{"compound": "Fe4MnSiB2", "space_group": "No. 140", "system": "(001)-oriented surface, top layer a half-occupied layer of Si, then 2 Fe", "method": "DFT-r2SCAN", "direction-averaged surface stress (tensile positive) [N/m]": 2.2}
{"compound": "AuCaSb", "space_group": "No. 186", "system": "uniaxial [1-100] strain of -1.2%", "method": "PET-OMat-S (machine-learned potential)", "V/N [Å3/atom]": 25.4, "experiment": "unstrained AuCaSb (P63/mmc): volume 23.85 Å³/atom (diffraction)"}
{"compound": "In2YCsCl6", "space_group": "No. 146", "method": "DFT-HSE06", "calculated minimum vertical gap between the valence and conduction bands [eV]": 4.45, "calculated SOC-corrected band gap [eV]": 4.20}
{"compound": "AlHfSc2C", "space_group": "No. 123", "method": "MACE-MPA-0 (machine-learned potential)", "lowest Γ-point phonon frequency excluding acoustic modes (imaginary reported as negative) [1/cm]": 116.8}
{"compound": "Ta4Na2O11", "space_group": "No. 167", "method": "DFT-r2SCAN", "bulk elastic modulus [GPa]": 166}
{"compound": "HoLi2IO6", "space_group": "No. 148", "method": "DFT-r2SCAN", "remark": "4f levels left out", "formation energy relative to the convex hull [meV atom⁻¹]": 0.0, "ρ [g/cm3]": 5.83, "formation energy with SOC [eV atom⁻¹]": -1.915}
{"compound": "WAg3AsSe3", "space_group": "No. 160", "method": "r2SCAN+rVV10", "V/N [Å3/atom]": 27.9}
{"compound": "Co2TeO3F2", "space_group": "No. 62", "method": "r2SCAN+U", "root-mean-square displacement of Co along one axis at 0 K [Å]": 0.041, "root-mean-square displacement of Te along one axis at 0 K [Å]": 0.033, "root-mean-square displacement of O along one axis at 0 K [Å]": 0.059, "root-mean-square displacement of F along one axis at 0 K [Å]": 0.063}
{"compound": "AuAg9Pd2", "space_group": "No. 2", "method": "DFT-r2SCAN", "Pd 4d contribution to N(E_F) in states per eV per Pd atom": 0.32, "Ag 4d contribution to N(E_F) in states per eV per Ag atom": 0.041, "Au 5d contribution to N(E_F) in states per eV per Au atom": 0.073}
{"compound": "La2SiO5", "space_group": "No. 15", "system": "V_{O}, Wyck. 4e, frac. coords [0, 0.25, 0.25]", "method": "r2SCAN with HSE06 band edges", "remark": "further charges may be stable", "zero-phonon energy for hole capture at a centre of charge +1 [eV]": 3.60, "Franck–Condon shift for hole capture at charge +1 [eV]": 1.12, "mean phonon energy ħω for hole capture at q = +1 [meV]": 46, "Huang–Rhys factor (lower bound) for hole capture in the +1 charge state": 24.4, "classical barrier ΔE_b for non-radiative hole capture in the +1 charge state [eV]": 1.37, "emission maximum assuming radiative hole capture by a center of charge +1 [eV]": 2.48}
{"compound": "Mg4Pd5Sn", "space_group": "P4/mmm", "method": "DFT-r2SCAN", "Sn-site V_zz [×10²¹ V/m²]": -9.00, "asymmetry parameter η of the Sn EFG tensor": 0.00}
{"compound": "Rh2LaSi2", "space_group": "No. 139", "method": "DFT-r2SCAN", "r2SCAN square-wire resistivity ρ (w = 8 nm, T = 300 K, any SOC correction included) [uOhm cm]": 23.8, "Drude momentum relaxation time of electrons at 300 K in r2SCAN, with any spin-orbit coupling correction included [fs]": 12.1, "phonon contribution to the electrical resistivity at 77 K (Ziman formula) [uOhm cm]": 3.23, "unscreened plasma frequency (r2SCAN, spin-orbit corrected where applicable) [eV]": 4.10, "r2SCAN phonon-limited temperature coefficient of resistivity α at 300 K with any correction for spin-orbit coupling [% per K]": 0.380, "resistivity along the most resistive direction divided by that along the least resistive (r²SCAN, any spin-orbit correction included)": 2.14}
{"compound": "Sn3HgPb2Se6", "space_group": "No. 12", "method": "DFT-PBEsol", "lowest Γ-point phonon frequency excluding acoustic modes (imaginary reported as negative) [1/cm]": 17.08}
{"compound": "Fe2Li2Br7", "space_group": "No. 7", "method": "r2SCAN+U+rVV10", "avg. Bader vol. (Li) [Å³]": 4.1, "avg. Bader vol. (Fe) [Å³]": 13.4, "avg. Bader vol. (Br) [Å³]": 39.2}
{"compound": "VAgCsBr6", "space_group": "No. 5", "method": "r2SCAN+U+rVV10", "electron band mass [m_0]": 12.00}
{"compound": "NbScMg2N4", "space_group": "No. 10", "system": "hole-type charge carriers", "method": "HSE06 + spin-orbit coupling", "max. power factor/τ (Seebeck magnitude ≥ 100 μV/K, T = 300 K) [×10¹⁰ W/(m K² s)]": 15}
{"compound": "AlGaCu2O4", "space_group": "No. 164", "system": "free carriers (electrons)", "method": "r2SCAN + spin-orbit coupling", "thermopower at 600 K for a doping level of 1e+18 cm⁻³ [μV K⁻¹]": -516, "thermopower at 600 K for a doping level of 1e+19 cm⁻³ [μV K⁻¹]": -320, "thermopower at 600 K for a doping level of 1e+20 cm⁻³ [μV K⁻¹]": -141}
{"compound": "gamma-Sr2GeSe4", "method": "r2SCAN+rVV10", "electron density-of-states effective mass [m_0]": 0.46, "conduction band effective density of states N_c at 300 K [cm⁻³]": 7.9e+18, "energy separation to the next conduction band [eV]": 0.69, "effective hole mass [m_0]": 1.5, "valence band DOS mass [m_0]": 2.3, "effective density of states at the valence band edge at 300 K [cm⁻³]": 8.6e+19}
{"compound": "Ni2RhPdSi2", "space_group": "P4mm", "method": "DFT-r2SCAN", "imaginary part of the interband dielectric function at 0.5 eV": 10, "imaginary part of the interband dielectric function at 0.75 eV": 14, "imaginary part of the interband dielectric function at 1 eV": 18, "imaginary part of the interband dielectric function at 1.25 eV": 16, "imaginary part of the interband dielectric function at 1.5 eV": 21, "imaginary part of the interband dielectric function at 2 eV": 22}
{"compound": "Ba4Cu3Al", "space_group": "Pmm2", "method": "DFT-r2SCAN", "Ba 5p orbital occupancy per atom": 6.0, "Ba 5p-band center vs. E_F (occupied states) [eV]": -14.26, "Cu 3d orbital occupancy per atom": 9.8, "Cu 3d-band center vs. E_F (occupied states) [eV]": -2.81, "Al 3p orbital occupancy per atom": 3.3, "Al 3p-band center vs. E_F (occupied states) [eV]": -1.23}
{"compound": "SrCuSb", "space_group": "P63/mmc", "system": "at 300 K", "method": "r2SCAN+rVV10", "lattice thermal conductivity along the a axis [W m⁻¹ K⁻¹]": 6.0, "b-direction phonon thermal conductivity k_ph [W m⁻¹ K⁻¹]": 6.0, "κ_ph ∥ c [W m⁻¹ K⁻¹]": 3.4}
{"compound": "amorphous Zr67La25Ta8 oxide", "method": "r2SCAN+rVV10", "remark": "a learned potential made the glass", "minimum thermal conductivity κ_min at 300 K from the Cahill model [W m⁻¹ K⁻¹]": 0.95, "high-temperature k_min from the Cahill model [W m⁻¹ K⁻¹]": 1.1, "longitudinal wave velocity [km/s]": 5.35, "transverse sound velocity v_t [km/s]": 2.80}
{"compound": "RuNi23O24", "space_group": "No. 164", "method": "r2SCAN+U", "E_f [eV atom⁻¹]": -1.18}
{"compound": "Hf3AlC2 MAX phase", "space_group": "P63/mmc", "method": "r2SCAN, with independent particles", "film k at 365 nm": 2.32, "refractive index n of the film at 365 nm": 2.67}
{"compound": "V3Rh/Ge(111)", "method": "DFT-r2SCAN", "interfacial energy [J/m2]": 0.53}
{"compound": "Zn2Au4Cu5", "space_group": "No. 10", "method": "DFT-r2SCAN", "Zn-site V_zz [×10²¹ V/m²]": 3.30, "asymmetry parameter η of the Zn EFG tensor": 0.16, "magnitude of C_Q(Zn) [MHz]": 9.74, "Zn NQR frequency ν_NQR (highest line) [MHz]": 2.91}
{"compound": "SrZnIn", "space_group": "P63/mmc", "method": "DFT-r2SCAN", "g(E_F) [per eV per atom]": 0.51}
{"compound": "Rb2NaRhF6", "space_group": "Fm-3m", "method": "DFT-r2SCAN", "mean force-constant self-term for Rb [N/m]": 40, "mean force-constant self-term for Na [N/m]": 70, "mean force-constant self-term for Rh [N/m]": 605, "mean force-constant self-term for F [N/m]": 117}
{"compound": "AlIn2PSb2", "space_group": "No. 8", "system": "at 2 GPa", "method": "PET-OMat-S (machine-learned potential)", "lowest Γ-point phonon frequency excluding acoustic modes (imaginary reported as negative) [1/cm]": 46.58}
{"compound": "PuSrKF6", "space_group": "No. 163", "method": "DFT-r2SCAN", "formation energy relative to the convex hull [meV atom⁻¹]": 154, "cohesive energy [eV atom⁻¹]": 5.03, "ρ [g/cm3]": 4.56, "formation energy with SOC [eV atom⁻¹]": -3.782}
{"compound": "Al2Au10Sr", "space_group": "No. 69", "method": "DFT-r2SCAN", "Sr 4d contribution to N(E_F) in states per eV per Sr atom": 0.22, "Au 5d contribution to N(E_F) in states per eV per Au atom": 0.066, "Al 3p contribution to N(E_F) in states per eV per Al atom": 0.25}
{"compound": "CaAs2P", "space_group": "No. 2", "method": "DFT-r2SCAN", "bulk elastic modulus [GPa]": 48}